Measured properties

formula	volume of the unit cell (experimental)
BiOBr (E0_1 type, P4/nmm, 6 atoms per cell)	125.6 Å³, or 20.93 Å³ per atom
Mg3Pr (BiF3 type, Fm-3m, Z = 4)	409.3 Å³, or 25.58 Å³ per atom
LaSiIr (P213, 12 atoms per cell, diffraction)	257.6 Å³, or 21.47 Å³ per atom
Cs2TeMo2P2O14 (Pbcn, Z = 4, diffraction)	1352 Å³, or 16.09 Å³ per atom
Fe3O4 (magnetite, Fd-3m, Z = 8)	590.6 Å³, or 10.55 Å³ per atom
CuH4C5SN3 (P21, 28 atoms per cell, 293 K, diffraction)	338.3 Å³, or 12.08 Å³ per atom
PtS (cooperite, P42/mmc, 4 atoms per cell)	73.29 Å³, or 18.32 Å³ per atom
Ni2Ga3 (β', trigonal or hexagonal, P-3m1, Z = 1)	69.49 Å³, or 13.90 Å³ per atom